Calculations on cubic Ag1 Mg1 Sb1 (F-43m) with WC yield a DOS near EF (about ±0.4 eV) of 0.158 states/eV per atom.
With r²SCAN+rVV10, we obtain for LaScGe (I4/mmm) a volume of 25.8 Å^3/atom.
Calculations on tetragonal Ge1 Hf1 Te1 (P4/nmm) with r²SCAN yield a volume of 23.8 Å^3/atom. Measurements on it find a volume of 21.22 Å³/atom (diffraction).
With PET-MAD-S 1.6+D3(BJ) (machine-learned potential), we obtain for magnesite (MgCO3) (R-3c) (-1% biaxial strain in the (0001) plane) a mean phonon thermal conductivity κph at a temperature of 300 K of 19.45 W/m·K, a phonon thermal conductivity perpendicular to the c-axis at 300 K of 19.18 W/m·K, a κL,c(300 K) of 19.98 W/m·K and an isotopically pure lattice thermal conductivity κ_pure at 300 K, averaged over x, y and z of 19.88 W/m·K. Measurements on MgCO3 (R-3c) find a thermal conductivity of 7.95 W/(m K) (polycrystal, 99% dense, 308 K, measured on a machined disk). Measurements on unstrained MgCO3 (magnesite, R-3c) find a thermal conductivity of 5.83 W/(m K) (polycrystal, 298 K) and a thermal conductivity of 5.83 W/(m K) (polycrystal, 298 K, average over crystal orientations).
With r²SCAN+rVV10, we obtain for tetragonal Cr1 F2 I2 Rb1 (P4/mmm) a volumetric mass density of 4.66 g/cm3, an energy above the lowest-energy combination of other phases of 144 meV atom⁻¹ and a crystal binding energy relative to isolated atoms of 3.51 eV atom⁻¹.
Calculations on trigonal Br3 Mn1 (P-31m) with r²SCAN+rVV10 yield a volumetric mass density of 4.53 g/cm3, a crystal binding energy relative to isolated atoms of 2.89 eV atom⁻¹ and a density of states at the Fermi level of 0.96 per eV per atom.
With GGA-PBEsol, we obtain for L12 Ni3Ge (Pm-3m) (remark: without LO-TO splitting) a highest phonon wavenumber at q = 0 (without LO–TO splitting) of 297 cm-1.
Calculations on Sn_Ga in trigonal Cu2 Ga1 In1 O4 (P-3m1) (substituted fraction x = 1/4) with RPBE yield a calculated energy of the lowest unoccupied state relative to the highest occupied state of 0.000 eV.